Compound & Space group & Case & Functional & Mean atomic volume [Å³ per atom] & experiment \\
\hline
Na2PbNpS4 & P2/m & - & r²SCAN & 24 & - \\
BiCrO3 & Ima2 & - & r2SCAN+U & 12 & BiCrO3 (C2/c): volume = 11.77 Å³/atom (50 K, diffraction) \\
TiCl2 & Fmm2 & +1% biaxial strain in the (010) plane & HSE06+D3 & 19 & - \\
TiNiAuZn & F-43m & - & r²SCAN & 14 & - \\
cubic AlP & - & +2% uniaxial strain along [110] & r²SCAN & 21 & - \\
cubic BaSnO3 & Pm-3m & - & CHGNet 0.3.0 (machine-learned potential) & 15 & volume = 13.87 Å³/atom (diffraction) \\
Sc3IrO6 & R-3 & -1% biaxial strain in the (0001) plane & r²SCAN & 12 & - \\
As5P3 & P1 & P1 order with 42% unlike pairs & rVV10 & 23 & - \\
MoCo3 & I4/mmm & - & r²SCAN & 11 & MoCo3 (P63/mmc): volume = 11.69 Å³/atom (diffraction) \\
hexagonal diamond Si & - & +1% uniaxial strain along [0001] & LDA & 20 & unstrained Si (Fd-3m): volume = 20.02 Å³/atom (diffraction) \\
ordered Si2.5Ge0.5C2 & Imm2 & -1% uniaxial strain along [100] & PET-MAD-S 1.6 (machine-learned potential) & 12 & - \\
Ag2Zn2AlGaTe6 & P1 & at 3 GPa & PET-MAD-S 1.6 (machine-learned potential) & 28 & - \\
Ga5Al6 & C2/m & - & r²SCAN & 17 & - \\
K3CdZn2F9 & P-3m1 & - & r²SCAN & 14 & - \\
NaAlW2O8 & C2/c & - & r²SCAN & 14 & - \\
NaAsN2 & I-42d & - & r2SCAN+rVV10 & 12 & - \\